Compound  Symmetry  Case  Functional  Remark  Result  lab value
amorphous C78H22 at 2.063 g/cm³  -  -  r2SCAN+rVV10  a learned potential made the glass  lattice vibrational entropy at 300 K 0.625 k_B per atom; zero point energy EZP 197 meV/atom  -
hexagonal HfMoN2  P-6  -  PBEsol+DMFT  -  coefficient of the T-linear term in the electronic heat capacity 2.128 mJ/(mol K²)  -
monoclinic Y2HfNbN4  P2/m  -  DFT (r2SCAN)  -  energy above the hull (EAH) 56 meV/atom; cohesion energy 6.79 eV per atom; N(EF) 0.32 per eV per atom; γ_band 6.00 mJ/(mol K²); mass density 8.34 g/cc; formation enthalpy with spin-orbit coupling -1.762 eV per atom  -
Hf7CrZn4N4  Cm  -  PBEsol+DMFT  -  coefficient of the T-linear term in the electronic heat capacity 38.58 mJ/(mol K²)  -
Mo44Zn18Al12B26 glass  -  -  DFT (r2SCAN)  a learned potential made the glass  N(EF) 0.45 per eV per atom; Sommerfeld constant from the bare density of states 1.3 ×10⁻⁴ k_B/K per atom  -
monoclinic Am5S6  C2/m  -  r2SCAN+rVV10  -  energy above the hull (EAH) 28 meV/atom; cohesion energy 5.07 eV per atom; N(EF) 0.73 per eV per atom; γ_band 18.9 mJ/(mol K²); mass density 8.33 g/cc; formation enthalpy with spin-orbit coupling -2.206 eV per atom  -
HfTi2Al2  P4/mbm  -  DFT (r2SCAN)  -  energy above the hull (EAH) 65 meV/atom; cohesion energy 4.94 eV per atom; N(EF) 0.57 per eV per atom; γ_band 6.70 mJ/(mol K²); mass density 6.14 g/cc; formation enthalpy with spin-orbit coupling -0.359 eV per atom  -
Mg4Pt15In  P4/mmm  -  DFT (r2SCAN)  -  energy above the hull (EAH) 1 meV/atom; cohesion energy 5.31 eV per atom; N(EF) 0.89 per eV per atom; γ_band 42.0 mJ/(mol K²); mass density 16.96 g/cc; formation enthalpy with spin-orbit coupling -0.554 eV per atom  -
tetragonal TaNi2B2  I4/mmm  -  DFT (r2SCAN)  -  energy above the hull (EAH) 20 meV/atom; cohesion energy 6.48 eV per atom; N(EF) 0.41 per eV per atom; γ_band 4.85 mJ/(mol K²); mass density 11.09 g/cc; formation enthalpy with spin-orbit coupling -0.551 eV per atom  -
Sr2AgIn6  P-3m1  -  DFT (r2SCAN)  -  energy above the hull (EAH) 44 meV/atom; cohesion energy 2.72 eV per atom; N(EF) 0.44 per eV per atom; γ_band 9.27 mJ/(mol K²); mass density 6.60 g/cc  -
Hf6SnBi  Pm-3  -  DFT (r2SCAN)  -  energy above the hull (EAH) 75 meV/atom; cohesion energy 5.61 eV per atom; N(EF) 1.20 per eV per atom; γ_band 22.64 mJ/(mol K²); mass density 13.24 g/cc; formation enthalpy with spin-orbit coupling -0.132 eV per atom  -
AlB2-type NbB2  P6/mmm  -  DFT (r2SCAN)  -  phonon entropy Sph(50 K) 1.2 J/(mol K); phonon entropy Sph(100 K) 7.2 J/(mol K); phonon entropy Sph(200 K) 23.7 J/(mol K); phonon entropy Sph(298 K) 40.5 J/(mol K); phonon entropy Sph(600 K) 81.3 J/(mol K); phonon entropy Sph(1000 K) 116.7 J/(mol K)  standard entropy 37.66 J/(mol K) (298 K)
monoclinic TmMoO4  C2/c  -  hybrid HSE06, quasi-harmonic to first order, at constant pressure, with the electrons' part, if any  -  constant-pressure heat capacity Cp at 300 K (HSE06) 114.6 J/(mol K)  -
hexagonal Sc3CoGa3Sn2  P-62m  -  DFT (r2SCAN)  -  energy above the hull (EAH) 38 meV/atom; cohesion energy 4.08 eV per atom; N(EF) 0.37 per eV per atom; γ_band 7.83 mJ/(mol K²); mass density 6.22 g/cc; formation enthalpy with spin-orbit coupling -0.545 eV per atom  -
rhombohedral La2Fe4Co13  R3m  -  DFT (r2SCAN)  -  energy above the hull (EAH) 100 meV/atom; cohesion energy 4.64 eV per atom; N(EF) 0.79 per eV per atom; γ_band 35.5 mJ/(mol K²); mass density 8.19 g/cc  -
tetragonal NbAs  I41md  +2% biaxial strain in the (110) plane  PBEsol+DMFT  -  coefficient of the T-linear term in the electronic heat capacity 0.310 mJ/(mol K²)  NbAs (I41md): Sommerfeld coefficient 0.09 mJ/(mol K²) (below 7 K, by thermal relaxation calorimetry, on three single crystals together)